1. MgTa2O6 (C2/m): HSE lowest optical phonon at the zone centre (negative if imaginary) -129.9 cm⁻¹
2. Cs3RbAu2P2 (Pm), -3% biaxial strain in the (001) plane: r²SCAN lowest optical phonon at the zone centre (negative if imaginary) 39.19 cm⁻¹
3. CdSiP2 (I-42d), (100) in-plane biaxial strain of +2%, no out-of-plane cell relaxation: GGA-PBEsol lowest optical phonon at the zone centre (negative if imaginary) 67.40 cm⁻¹, mean electronic relative permittivity 11.27, long-wavelength refractive index (mean over directions) 3.356; vs experiment: unstrained CdSiP2 (I-42d): refractive index 3.16 (at 1067 nm, in the basal plane, quoted index for the OPO signal beam)
4. MgZnSeS (P1), using the MgCdSeS cell parameters: PET-MAD-S 1.6 (machine-learned potential) lowest optical phonon at the zone centre (negative if imaginary) 60.69 cm⁻¹
5. V5Pt (Cmmm): HISS lowest optical phonon at the zone centre (negative if imaginary) 144.7 cm⁻¹
6. In3GaP3As (Amm2): MACE-MPA-0 (machine-learned potential) lowest optical phonon at the zone centre (negative if imaginary) 53.02 cm⁻¹
7. InAl2Se3 (C2/m): PET-OMat-S+D3(BJ) (machine-learned potential) lowest optical phonon at the zone centre (negative if imaginary) 46.75 cm⁻¹
8. ZrTi2Ni3Si3 (P3m1), on the lattice of ZrTi2Pt3Si3: PET-OMat-S (machine-learned potential) lowest optical phonon at the zone centre (negative if imaginary) 97.28 cm⁻¹
9. Mg2GeSe4 (Fd-3m), under 4.5 GPa: r²SCAN lowest optical phonon at the zone centre (negative if imaginary) 61.76 cm⁻¹
10. LiAuCl2 (I-42d), on the lattice of LiAgCl2: r2SCAN+D3(BJ) lowest optical phonon at the zone centre (negative if imaginary) -80.87 cm⁻¹, mean electronic relative permittivity 3.587, long-wavelength refractive index (mean over directions) 1.894
11. ZrScInAl (I4/mmm): GGA-PBEsol lowest optical phonon at the zone centre (negative if imaginary) 107.0 cm⁻¹
12. C3Si7 (Imm2): PET-MAD-S 1.6 (machine-learned potential) lowest optical phonon at the zone centre (negative if imaginary) -363.6 cm⁻¹